{"compound": "CsCl-type rhodium aluminide", "method": "PBEsol", "remark": "without LO-TO splitting", "highest zone-center phonon frequency [cm-1]": 290}
{"compound": "cubic Laves phase ScAl2", "method": "PET-OMAD-S (machine-learned potential)", "remark": "without LO-TO splitting", "highest zone-center phonon frequency [cm-1]": 467}
{"compound": "CsCl-type CsI", "space_group": "Pm-3m", "method": "PBEsol", "remark": "without LO-TO splitting", "highest zone-center phonon frequency [cm-1]": 59, "observed": "highest zone-centre phonon = 63.71 cm⁻¹ (measured phonon dispersion)"}
{"compound": "ringwoodite (dimagnesium silicate)", "method": "PBEsol", "remark": "without LO-TO splitting", "highest zone-center phonon frequency [cm-1]": 811, "observed": "highest zone-centre phonon = 837 cm⁻¹ (spinel, powder, micro-Raman)"}